DFT results

HSE06 run on ZrTeSe2 (space group P21/m) finished: theoretical least direct gap = 0.51 eV, theoretical band gap with spin-orbit coupling = 0.29 eV
HSE06 run on NaGaSi2O6 (space group Pbcn) finished: theoretical least direct gap = 6.37 eV
HSE06 run on CsFeS2O8 (space group P-3, #147) finished: theoretical least direct gap = 3.72 eV
r2SCAN+rVV10 run on Y2Co2Se5 (space group Imm2) finished: theoretical least direct gap = 0.47 eV
r2SCANh run on AlRe3O12 (aluminum perrhenate) (space group R3, #146) finished: theoretical least direct gap = 5.35 eV, density = 4.62 g/cm³, energy above competing phases = 14 meV/atom
HSE06 run on MnCuAc2O6 (space group C2/m, #12) finished: theoretical least direct gap = 2.34 eV
r2SCAN+rVV10 run on Na3UGe2Se6 (space group C2/m) finished: theoretical least direct gap = 1.02 eV, theoretical band gap with spin-orbit coupling = 0.86 eV
r2SCAN+rVV10 run on Cs2KAsBr6 (space group Fm-3m) finished: theoretical least direct gap = 3.16 eV
HSE06 run on ZnBeGe2N4 (space group I-4) finished: theoretical least direct gap = 3.83 eV, theoretical band gap with spin-orbit coupling = 3.82 eV
HSE06 run on ZnSb2 (space group P21/c, #14) finished: theoretical least direct gap = 0.90 eV
HSE06 run on NpTl2RbF8 (space group I-4m2, #119) finished: theoretical least direct gap = 2.30 eV
HSE06+D3 run on Bi2Te2S (space group R-3m, #166) finished: theoretical least direct gap = 0.44 eV, density = 7.94 g/cm³ [expt.: band gap = 0.22 eV (polycrystal, from the Seebeck coefficient against temperature), density = 7.4 g/cm³ (tetradymite)]